Computed values

Crystal & Symmetry & Case & Functional & Result & observed \\
\hline
ZnGeTe$_{2}$ & R3m, rhombohedral & - & PBEsol0 & computed lowest direct bandgap 2.349 eV & - \\
Tl$_{2}$BaCd$_{2}$Se$_{4}$ & C2/m, monoclinic & - & HSE06 & computed lowest direct bandgap 2.281 eV & - \\
Ag$_{2}$CdSiSe$_{2}$Te$_{2}$ & C2, monoclinic & - & PBEsol & computed lowest direct bandgap 0.319 eV & - \\
Rb$_{2}$Ca$_{2}$SbBi & P4mm, tetragonal & lattice parameters set to K$_{2}$Ca$_{2}$SbBi values & r²SCAN & computed lowest direct bandgap 1.988 eV & - \\
ordered MgSe$_{0.6}$Te$_{0.4}$ & Imm2, orthorhombic & - & mBJ & computed lowest direct bandgap 3.052 eV & - \\
PdS$_{2}$Cl$_{6}$ & P$\bar{1}$, triclinic & pressure: 4 GPa & HSE12 & computed lowest direct bandgap 3.179 eV & - \\
RbAlSe2O8 & P-3m1 & at 16 GPa & B1WC & computed lowest direct bandgap 5.340 eV & - \\
Ga2AlN3 & I-4m2 & +1.6% uniaxial strain along [110], other dimensions held & HSE06 & computed lowest direct bandgap 3.605 eV & Ga2AlN3 (alloy, P63mc): band gap = 4.09 eV (film, photoluminescence peak) \\
Mg$_{2}$SiO$_{4}$ & P$\bar{3}$m1, trigonal & - & HSE06 & computed lowest direct bandgap 6.633 eV; 50th-percentile optical transition energy 14.35 eV & Mg2SiO4 (forsterite, Pnma): optical gap = 7.5 eV (single crystal, onset of absorption, possibly excitonic, band gap may be higher, optical transmission) \\
Hf5S3Se5Te2 & P3m1 & +4.5% biaxial strain in the (0001) plane, other dimensions held & HISS & computed lowest direct bandgap 1.351 eV & - \\
Si$_{2}$C$_{3}$ & I$\bar{4}$m2, tetragonal & - & DD-RSH-CAM & computed lowest direct bandgap 2.782 eV & - \\
CsYSTe & R3m, rhombohedral & - & r²SCAN & computed lowest direct bandgap 2.327 eV & - \\